First-principles data

Q: What does DFT-r2SCAN give for LaFeGe3 (Cmmm)?
A: The energy above hull is 58 meV/atom, the cohesive energy is 4.47 eV/atom, the states at Fermi level is 0.37 per eV per atom, the unenhanced Sommerfeld coefficient is 4.35 mJ/(mol K²) and the density is 6.77 g/cm³.

Task: estimate the DFT-r2SCAN result for TmPdAl (Pnma).
Answer: energy above hull 0.0 meV/atom, states at Fermi level 0.39 per eV per atom, unenhanced Sommerfeld coefficient 2.76 mJ/(mol K²) and density 8.78 g/cm³

Q: What does DFT-r2SCAN give for LaMgPt2Ga (I-4m2)?
A: The energy above hull is 19 meV/atom, the cohesive energy is 4.99 eV/atom, the states at Fermi level is 0.53 per eV per atom, the unenhanced Sommerfeld coefficient is 6.25 mJ/(mol K²), the density is 10.19 g/cm³ and the formation energy with spin-orbit coupling is -0.997 eV/atom.

Q: What does DFT-r2SCAN give for NbNi14Zn (P4/mmm)?
A: The energy above hull is 53 meV/atom, the cohesive energy is 4.63 eV/atom, the states at Fermi level is 0.99 per eV per atom, the unenhanced Sommerfeld coefficient is 37.4 mJ/(mol K²) and the density is 9.21 g/cm³.

Task: estimate the DFT-r2SCAN result for Sr4AuSn (C2/c).
Answer: energy above hull 92 meV/atom, cohesive energy 2.89 eV/atom, states at Fermi level 0.70 per eV per atom, unenhanced Sommerfeld coefficient 9.84 mJ/(mol K²), density 4.67 g/cm³ and formation energy with spin-orbit coupling -0.587 eV/atom

Task: estimate the DFT-r2SCAN result for MoMnAlC (P-3m1).
Answer: energy above hull 54 meV/atom, cohesive energy 5.20 eV/atom, states at Fermi level 0.34 per eV per atom, unenhanced Sommerfeld coefficient 3.24 mJ/(mol K²) and density 6.42 g/cm³

Task: estimate the DFT-r2SCAN result for Li3Mn2NpSe6 (C2/m).
Answer: energy above hull 3 meV/atom, cohesive energy 3.83 eV/atom, states at Fermi level 0.41 per eV per atom, unenhanced Sommerfeld coefficient 11.8 mJ/(mol K²), density 5.60 g/cm³ and formation energy with spin-orbit coupling -1.270 eV/atom

Experiment gives YPt3 (Pm-3m) a formation enthalpy of -0.901 eV per atom (by direct synthesis calorimetry).
Task: estimate the DFT-r2SCAN result for AuCu3-type YPt3.
Answer: energy above hull 0.0 meV/atom, cohesive energy 6.35 eV/atom, states at Fermi level 0.72 per eV per atom, unenhanced Sommerfeld coefficient 6.76 mJ/(mol K²), density 16.28 g/cm³ and formation energy with spin-orbit coupling -1.010 eV/atom

Task: estimate the DFT-r2SCAN result for TiTcRhSn (F-43m).
Answer: energy above hull 0.0 meV/atom, cohesive energy 5.54 eV/atom, states at Fermi level 0.03 per eV per atom, unenhanced Sommerfeld coefficient 0.24 mJ/(mol K²), density 9.80 g/cm³ and formation energy with spin-orbit coupling -0.625 eV/atom

Task: estimate the DFT-r2SCAN result for Li4RuPdGa2 (P-4m2).
Answer: energy above hull 6 meV/atom, cohesive energy 3.18 eV/atom, states at Fermi level 0.30 per eV per atom, unenhanced Sommerfeld coefficient 5.76 mJ/(mol K²) and density 5.77 g/cm³

Q: What does DFT-r2SCAN give for FeNi14Pd (Amm2)?
A: The energy above hull is 51 meV/atom, the cohesive energy is 4.61 eV/atom, the states at Fermi level is 1.06 per eV per atom, the unenhanced Sommerfeld coefficient is 39.8 mJ/(mol K²) and the density is 9.31 g/cm³.

Q: What does DFT-r2SCAN give for Mn4GeSe8 (F-43m)?
A: The energy above hull is 50 meV/atom, the cohesive energy is 3.47 eV/atom, the states at Fermi level is 0.35 per eV per atom, the unenhanced Sommerfeld coefficient is 10.7 mJ/(mol K²) and the density is 5.26 g/cm³.

Task: estimate the DFT-r2SCAN result for Ba8RhPd2Pt (Cmmm).
Answer: energy above hull 8 meV/atom, cohesive energy 3.43 eV/atom, states at Fermi level 0.44 per eV per atom, unenhanced Sommerfeld coefficient 12.4 mJ/(mol K²), density 5.11 g/cm³ and formation energy with spin-orbit coupling -0.443 eV/atom

Q: What does DFT-r2SCAN give for CaY2Cu6 (P6/mmm)?
A: The energy above hull is 31 meV/atom, the cohesive energy is 3.92 eV/atom, the states at Fermi level is 0.55 per eV per atom, the unenhanced Sommerfeld coefficient is 11.61 mJ/(mol K²) and the density is 5.97 g/cm³.

Q: What does r2SCAN+rVV10 give for Pr3RuI3 (P21/m) (remark: 4f levels left out)?
A: The energy above hull is 0.0 meV/atom, the states at Fermi level is 0.10 per eV per atom, the unenhanced Sommerfeld coefficient is 1.61 mJ/(mol K²), the density is 6.10 g/cm³ and the formation energy with spin-orbit coupling is -1.143 eV/atom.

Task: estimate the DFT-r2SCAN result for Y3Co2Ge3 (Cmcm).
Answer: energy above hull 11 meV/atom, cohesive energy 4.91 eV/atom, states at Fermi level 0.32 per eV per atom, unenhanced Sommerfeld coefficient 6.08 mJ/(mol K²) and density 6.54 g/cm³

As measured, EuTiO3 (perovskite type, Pm-3m) has a density of 6.952 g/cm³ (X-ray cell volume).
Q: What does DFT-r2SCAN give for tetragonal europium titanium oxide (EuTiO3)?
A: The energy above hull is 0.0 meV/atom, the cohesive energy is 6.54 eV/atom, the states at Fermi level is 0.26 per eV per atom, the unenhanced Sommerfeld coefficient is 3.05 mJ/(mol K²) and the density is 6.98 g/cm³.

Task: estimate the DFT-r2SCAN result for Zr4CuGe (P4/mcc).
Answer: energy above hull 42 meV/atom, cohesive energy 5.51 eV/atom, states at Fermi level 1.09 per eV per atom, unenhanced Sommerfeld coefficient 15.42 mJ/(mol K²) and density 7.05 g/cm³

Q: What does DFT-r2SCAN give for Sc6Pd5Au (Cmmm)?
A: The energy above hull is 4 meV/atom, the cohesive energy is 4.90 eV/atom, the states at Fermi level is 0.63 per eV per atom, the unenhanced Sommerfeld coefficient is 17.8 mJ/(mol K²), the density is 7.62 g/cm³ and the formation energy with spin-orbit coupling is -0.900 eV/atom.

Task: estimate the DFT-r2SCAN result for Cu3Ag (C2/m).
Answer: energy above hull 109 meV/atom, cohesive energy 3.53 eV/atom, states at Fermi level 0.28 per eV per atom, unenhanced Sommerfeld coefficient 2.68 mJ/(mol K²) and density 9.54 g/cm³

Task: estimate the DFT-r2SCAN result for Pt3Zn2Ga (P-3m1).
Answer: energy above hull 86 meV/atom, cohesive energy 4.38 eV/atom, states at Fermi level 0.42 per eV per atom, unenhanced Sommerfeld coefficient 5.88 mJ/(mol K²), density 15.15 g/cm³ and formation energy with spin-orbit coupling -0.534 eV/atom

Q: What does DFT-r2SCAN give for V6Ru5Pt (Cmmm)?
A: The energy above hull is 86 meV/atom, the states at Fermi level is 0.96 per eV per atom, the unenhanced Sommerfeld coefficient is 27.1 mJ/(mol K²), the density is 10.16 g/cm³ and the formation energy with spin-orbit coupling is -0.301 eV/atom.

Q: What does DFT-r2SCAN give for PtAsSe (P2_13)?
A: The energy above hull is 91 meV/atom, the cohesive energy is 4.13 eV/atom, the states at Fermi level is 0.52 per eV per atom, the unenhanced Sommerfeld coefficient is 3.69 mJ/(mol K²), the density is 10.02 g/cm³ and the formation energy with spin-orbit coupling is -0.415 eV/atom.

Task: estimate the DFT-r2SCAN result for PdAgZn3 (P21/m).
Answer: energy above hull 45 meV/atom, cohesive energy 2.53 eV/atom, states at Fermi level 0.25 per eV per atom, unenhanced Sommerfeld coefficient 2.95 mJ/(mol K²) and density 9.39 g/cm³